Computed values

AgNa<sub>2</sub>K<sub>3</sub>F<sub>9</sub> (C2/m) by r2SCAN => unscreened plasma frequency 0.49 eV, rms Fermi velocity ⟨v_F²⟩^(1/2) 0.55 ×10⁵ m/s, ρ<sub>0λ</sub> product 123 ×10⁻¹⁶ Ω m², minimum plasma frequency 0.34 eV, max. plasma freq. 0.59 eV, resistivity–mean free path product along the best axis 91.8 ×10⁻¹⁶ Ω m²
PaOTeI (R3m) by HSE06 => calculated min. direct gap 0.77 eV, calculated band gap with SOC 0.56 eV, calculated minimum vertical band gap in the presence of SOC 0.61 eV
CsCl<sub>2</sub> (I4/mmm) by r2SCAN + SOC => valence-band spin-splitting energy 0.00 meV, coefficient α of the SOC-induced valence-band spin splitting 0.00 eV Å, spin splitting Δ<sub>CB</sub> 0.00 meV, spin-splitting parameter α of the conduction band 0.00 eV Å
Ba3YMnS6 (R-3c) by r2SCAN+rVV10 => density of states at the Fermi level 0.32 per eV per atom
RhTi<sub>3</sub>N (Pm-3m) by r2SCAN => lightness in the CIE L*a*b* color space 78, a* 0.00, CIE 1976 b* coordinate 4, chroma (C*<sub>ab</sub>) 4
a-Si<sub>0.6</sub>Zr<sub>0.4</sub>O<sub>1.45</sub>N<sub>0.36</sub>–GaN interface by r2SCAN (remark: a learned potential made the glass) => dielectric layer mass density 3.478 g/cc, high-frequency dielectric constant of the insulator 3.313
InBa<sub>6</sub>Ge<sub>2</sub> (Immm) by r2SCAN => orbital-resolved DOS at E<sub>F</sub> for Ba 5d (eV⁻¹ per Ba atom) 0.48, orbital-resolved DOS at E<sub>F</sub> for In 5s (eV⁻¹ per In atom) 0.031, orbital-resolved DOS at E<sub>F</sub> for In 5p (eV⁻¹ per In atom) 1.39, orbital-resolved DOS at E<sub>F</sub> for Ge 4s (eV⁻¹ per Ge atom) 0.008, orbital-resolved DOS at E<sub>F</sub> for Ge 4p (eV⁻¹ per Ge atom) 0.76
LuVO4 (P4/nbm) by r2SCAN shifted to the HSE06 gap => n<sub>o</sub>(589 nm) 2.28, refractive index along the c axis at 589 nm 2.47
Ca2Ni3RhGe4 (P-4m2) by r2SCAN (remark: metallic, and in good metals electrons carry most of the heat) => ratio of bulk modulus to shear modulus 2.15, longitudinal elastic wave velocity (v<sub>l</sub>) 5.28 km s⁻¹, sound velocity v<sub>T</sub> (shear mode) 2.83 km s⁻¹, average sound velocity 3.16 km s⁻¹, characteristic Debye temperature Θ 371 K, glass limit of κ<sub>lat</sub> 0.94 W m⁻¹ K⁻¹
Al<sub>8</sub>Pd<sub>4</sub>Ca (I4/mmm) by r2SCAN => occupation n_4d per Pd atom 9.3, band center ε_4d − E<sub>F</sub> of occupied Pd states -4.18 eV, occupation n_3p per Al atom 2.3, band center ε_3p − E<sub>F</sub> of occupied Al states -3.75 eV
L12 ScRh<sub>3</sub>(111)/trigonal GaPO<sub>4</sub>(0001) stack by r2SCAN+rVV10 (remark: this method failed a lab check: work of separation) => work of separation 2.10 J/m^2
Eu3CmV4O16 (C222) by r2SCAN => hole eff. mass (a direction) 4.6 m₀
Cd3Hg2SeTe4 (I-4m2) by LDA => lowest zone-centre optic mode frequency (negative when imaginary) 16.23 cm⁻¹
Bi<sub>2</sub>SiO<sub>5</sub> (bismuth metasilicate) (Cmc2<sub>1</sub>) by r2SCAN => largest ω<sub>LO</sub> among the polar modes 1075 cm⁻¹
InAg<sub>2</sub>RhSc<sub>4</sub> (R-3m) by r2SCAN => spectral width of the hyperbolic regime 0.00 eV, mean imaginary dielectric constant ε₂ due to interband transitions at wavelengths of 800 to 2500 nm 30
W<sub>4</sub>V<sub>2</sub>C<sub>3</sub>N<sub>3</sub> (P3m1) by LDA => N(E) within ~0.4 eV of E<sub>F</sub> 0.309 states/eV per atom
Y2Ag2Zn3 (C2/m) by r2SCAN => density of states at the Fermi level 0.49 per eV per atom
TaLi<sub>5</sub>O<sub>5</sub> (C2/c), free holes by r2SCAN + SOC => Seebeck coefficient at 900 K and a carrier concentration of 1e+18 cm⁻³ 859 μV/K, Seebeck coefficient at 900 K and a carrier concentration of 1e+19 cm⁻³ 661 μV/K, Seebeck coefficient at 900 K and a carrier concentration of 1e+20 cm⁻³ 462 μV/K, Seebeck coefficient at 900 K and a carrier concentration of 1e+21 cm⁻³ 264 μV/K
cubic HfN(100)/trigonal TiSe<sub>2</sub>(0001) stack by r2SCAN+rVV10 => work of separation 2.15 J/m^2, shortest interatomic distance across the interface 2.70 Å, contact potential difference V<sub>CPD</sub> -3.16 eV
tetragonal pentamolybdenum trisilicide (I4/mcm), under 6 GPa by MACE-MPA-0 (machine-learned potential) => cell volume per atom 14 A^3/atom [experiment: Mo5Si3 (I4/mcm) at ambient pressure: volume 14.17 Å³/atom (diffraction)]
InP (indium phosphide), (P<sub>In</sub>–N<sub>P</sub>) defect complex by r2SCAN => pair binding energy (N<sub>P</sub> (q = 0) + P<sub>In</sub> (q = +2) → (N<sub>P</sub>–P<sub>In</sub>) (q = +2), isolated defects minus complex) -0.12 eV, pair binding energy (N<sub>P</sub> (q = 0) + P<sub>In</sub> (q = 0) → (N<sub>P</sub>–P<sub>In</sub>) (q = 0), isolated defects minus complex) 0.64 eV
Sr2SnF8 (C2/m) by r2SCAN => C<sub>44</sub> 17.0 GPa, C<sub>55</sub> 44.9 GPa, C<sub>66</sub> 9.2 GPa, C<sub>15</sub> -10.2 GPa, C<sub>25</sub> 11.9 GPa, C<sub>35</sub> 0.8 GPa
Nb7Ga24Sb (P4/mmm), (001) surface by r2SCAN => E<sub>surf</sub> 1.0 J/m^2
Au<sub>2</sub>Pd<sub>5</sub>Sc (Pbam) by r2SCAN => bare Drude plasma energy 3.95 eV, minimum Drude plasma frequency over polarization directions 3.07 eV, plasmonic quality factor −ε<sub>1</sub>/ε<sub>2</sub> at 633 nm 0.23, solar absorptance of an opaque sample 38 %, fraction of daylight transmitted by a 10-nm-thick film 23 %, spectral width of the hyperbolic regime 0.00 eV
ThP<sub>2</sub>S<sub>6</sub> (P4<sub>2</sub>/m) by r2SCAN+rVV10 => cell volume per atom 26 A^3/atom
GaCuRh<sub>2</sub> (Fm-3m) by r2SCAN => lightness in the CIE L*a*b* color space 78, a* 0.00, CIE 1976 b* coordinate 1, chroma (C*<sub>ab</sub>) 1
ZnSr<sub>2</sub>Se<sub>3</sub> (Pnma) by r2SCAN+rVV10 => hole mass parallel to the c-axis 0.82 m₀, hole eff. mass (a direction) 0.95 m₀, hole eff. mass (b direction) 2.1 m₀
SrTiO<sub>3</sub> (strontium titanate) (Imma), Ni<sub>Ti</sub> defect, 1 out of 6 by HSE06 => calculated widest band gap in the vicinity of the Fermi level 1.986 eV, calculated occupied-unoccupied gap 1.986 eV [experiment: undoped SrTiO3 (perovskite): band gap 3.2 eV (approximate value)]
layered perovskite Ta<sub>2</sub>SrK<sub>2</sub>O<sub>7</sub> by r2SCAN+D3(BJ) (remark: without LO-TO splitting) => highest Γ-point phonon frequency 816 cm⁻¹
Ga<sub>3</sub>IrMg (P2<sub>1</sub>/m) by r2SCAN => real part of the dielectric function at 633 nm -2.9, ε<sub>2</sub> at 633 nm 23
Cu<sub>2</sub>Pd<sub>3</sub>Ca (P6/mmm) by r2SCAN (remark: metallic, and in good metals electrons carry most of the heat) => ratio of bulk modulus to shear modulus 2.29, longitudinal elastic wave velocity (v<sub>l</sub>) 4.89 km s⁻¹, sound velocity v<sub>T</sub> (shear mode) 2.57 km s⁻¹, average sound velocity 2.87 km s⁻¹, characteristic Debye temperature Θ 334 K, glass limit of κ<sub>lat</sub> 0.85 W m⁻¹ K⁻¹
NiPdAs (P-62m) by r2SCAN => cell volume per atom 14 A^3/atom